Simulation summary

Compound; Space group; Method; Result; measured
CsRb2BiF6; Pmmm, orthorhombic; DFT-HSE06; magnetization M 0.0 μB/atom; -
C11b Ti2Pd; -; DFT-PBEsol; atomic volume 16 A^3/atom; volume = 16.00 Å³/atom (diffraction)